DFT results

NaTlSeS2 in Cmc21; r²SCAN+rVV10; crystallographic density Dx 5.04 g/cm^3; energy relative to the most stable decomposition products 52 meV atom⁻¹; E_coh 2.99 eV/atom
protactinium germanide (PaGe₃) in Pm-3m; PBEsol, at 300 K with vibrations; finite-temperature volume V at 300 K (DFT-PBEsol, vibrations included) 18.91 A^3/atom
Nb2S5 in Pmmn, sheet, 1 layer; r²SCAN+D3(BJ); cleaving energy 0.25 J m-2
spinel Y₂CdS₄; r2SCAN meta-GGA; crystallographic density Dx 3.90 g/cm^3; energy relative to the most stable decomposition products -2 meV atom⁻¹; E_coh 4.97 eV/atom [measured: density = 3.94 g/cm³ (spinel, X-ray density)]
Cr₂TiAsO₈ in Imm2; r2SCAN meta-GGA; magnetic moment 0.00 μB/atom
AlSb, doped with 10^18.7 cm⁻³ Si, grown at 525 °C with anion share 0.4; r²SCAN; log₁₀ of the free-hole density nh in cm⁻³ 18.69; supersaturation of the dopant 0.112 eV
Li2NiF5 in C2/m, transition: Néel; r²SCAN+U fit to orders; Weiss temperature θ from a fit to spin-configuration energies -308 K; magnon band width W_mag (fit to spin configurations) 154 meV; magnon velocity from energy mapping 92.0 km s⁻¹
YCu₂BS₄ in I-42m; r2SCAN meta-GGA; crystallographic density Dx 4.49 g/cm^3; energy relative to the most stable decomposition products 52 meV atom⁻¹; E_coh 4.71 eV/atom
zinc-blende beryllia; HSE06 hybrid DFT; volume 6.8 A^3/atom [measured: BeO (P63mc): volume = 6.90 Å³/atom (diffraction)]
Na3Nb3Se2S4 in P-62m; HSEsol; calculated band gap 0.79 eV
HfTiCN in P3m1; PET-OMAD-S (machine-learned potential); lowest zone-center optical phonon frequency (negative if imaginary) 136.3 cm^-1
IrReAs2Te2 in P21; r2SCAN meta-GGA; electronic part of the relative permittivity (εel) 21.96
rock-salt ScS in Fm-3m, +1% biaxial strain in the (111) plane; r2SCAN meta-GGA (remark: without LO-TO splitting); highest Γ-point phonon frequency 310 cm^-1
CaMg2SbAs in P3m1, 1 + 1 superlattice; GGA-PBEsol; crystallographic density Dx 3.736 g/cm^3; mean NN distance 2.801 Å; a-axis lattice constant 4.492 Å; lattice parameter c 7.260 Å; mean interatomic distance between antimony and its 7 nearest neighbouring atoms 2.974 Å; mean interatomic distance between arsenic and its 7 nearest neighbouring atoms 2.878 Å
O3-sodium cobalt oxide in R-3m; GLLB-SC; calculated minimum vertical band gap 2.560 eV
TaAl intermetallic in P-3m1; EAM (force field); lowest zone-center optical phonon frequency (negative if imaginary) -37.17 cm^-1
iron nickel phosphide (FeNiP) in F-43m, spin polarization neglected; r2SCAN meta-GGA; volume 11.4 A^3/atom
dicobalt boride in I4/mcm; r2SCAN meta-GGA; magnetic moment 0.89 μB/atom [measured: saturation moment per atom = 0.507 μB (printed per 3d atom)]
magnesium zinc oxide (MgZnO₂) in R-3m; PET-OMAD-S (machine-learned potential); volume 9.5 A^3/atom
lithium silver oxide (LiAgO₂) in Pnma; r2SCAN meta-GGA; volume 11.2 A^3/atom
cesium gold chloride (CsAuCl₃) in P2/m; r2SCAN meta-GGA; plasma energy ratio ħω_p(highest)/ħω_p(middle) from the r2SCAN meta-GGA 8.5
Zr₂SnSi₃O₁₂ in I4₁/amd; r2SCAN meta-GGA; crystallographic density Dx 4.91 g/cm^3; energy relative to the most stable decomposition products 49 meV atom⁻¹; E_coh 6.53 eV/atom
actinium boride (AcB₆) in Pm-3m, wavelength: 555, thickness: 10; GGA-PBEsol; lowest principal plasma energy 5.86 eV; ratio of the second-largest to the largest principal plasma energy 1; energy width ΔE of the transparent range above the lowest plasmon resonance 0.20 eV; reflectance at 555 nm 18 %; −ε′/ε″ (555 nm) 0.00; CIELAB L* 47
HfAuGa intermetallic in P-6m2; r2SCAN meta-GGA; magnetic moment 0.00 μB/atom
strontium zinc iodide (SrZnI₄) in I222; r²SCAN+rVV10; formation enthalpy -1.26 eV/atom
magnesium zinc oxide (Mg₃ZnO₄) in I4/mmm, +3.6% biaxial strain parallel to (001); GGA-PBEsol; C33 324.0 GPa; C44 125.8 GPa; strain energy Es 18.89 meV atom⁻¹; average in-plane normal stress (+ tensile, − compressive) 8.626 GPa; Hill-averaged Poisson ratio 0.217; polycrystalline longitudinal elastic wave velocity vl 7.775 km s⁻¹
WMo intermetallic in P2/m; GGA-PBE; N(E) within ~0.4 eV of EF 0.546 states/eV per atom
BaHBr in P4/nmm; r²SCAN+rVV10; maximum n⁷p²/(ρv) for Brillouin scattering 210 10⁻⁹ m² s/kg; pressure derivative of the average refractive index (dn/dP) 17.09 10⁻³ per GPa; maximum stress-optic constant C 6.91 per TPa; max. AOFM for longitudinal acoustic waves 13.36 10⁻¹⁵ s³/kg
Cs2Li3InS4 in P4222; r2SCAN meta-GGA; volume 25.1 A^3/atom
Mn4F13 in P1; r²SCAN+rVV10; formation enthalpy -2.75 eV/atom
bismuth trichloride in Fddd; r²SCAN+rVV10; crystallographic density Dx 4.14 g/cm^3; E_coh 2.82 eV/atom [measured: BiCl3 (Pna21): density = 4.75 g/cm³ (given as specific gravity); BiCl3 (phase not stated): cohesive energy = 2.47 eV per atom (heats of formation)]
strontium vanadium nitride (SrVN₂) in P4/nmm; r2SCAN meta-GGA; magnetic moment 0.00 μB/atom